DFT results

compound	symmetry	system	theory	remark	result	expt.
BaZn₄Si₃	P4/mmm	-	PBEsol	-	elastic stiffness constant C33 136.4 GPa; elastic stiffness constant C44 54.22 GPa; Poisson's ratio (Hill) 0.250; polycrystalline longitudinal sound velocity 4.983 km/s; transverse sound velocity vt of the polycrystalline aggregate 2.876 km/s; Debye temperature derived from elastic moduli 360.2 K	-
amorphous Si₀.₀₇₉C₀.₉₂₁:H (37 at.% H, density 2.459 g/cm³)	-	-	r2SCAN+rVV10	a learned potential made the glass; the glass is under strong stress	cell pressure 19.3 GPa	-
α-Ti	P6₃/mmc	-	revPBE+D3	-	V/N 16 Å^3/atom	volume = 17.66 Å³/atom (diffraction)
SrAlSi₅O₂N₇	P1	-	diffusion Monte Carlo on cohesion (with LDA's fixed nodes, against r2SCAN)	-	change in cohesive energy on going from DFT to diffusion QMC 0.04 eV atom⁻¹	-
In4S4TeSe	Imm2	+1.5% shear strain between [010] and [001]	HSE06	-	calculated smallest direct gap 2.471 eV	-
LaMnO₄	P2₁/c	calculated at 300 K	r2SCAN+U	-	phonon frequency below which 50% of the heat is carried for a grain size of 100 nm 58 cm⁻¹; phonon frequency below which 90% of the heat is carried for a grain size of 100 nm 225 cm⁻¹	-
MgZn7Se8	F-43m	Li on Zn's site, site 4b at 0.5 0.5 0.5, in the growth that favours it most	r2SCAN with HSE06 band edges	-	defect formation energy with EF halfway between the VBM and CBM 0.01 eV	-
Ba2CaUO6	P21/c	(10-1) surface, ending in O over O, from the bulk band edges	HSE06	-	surface ionization energy 6.6 eV	-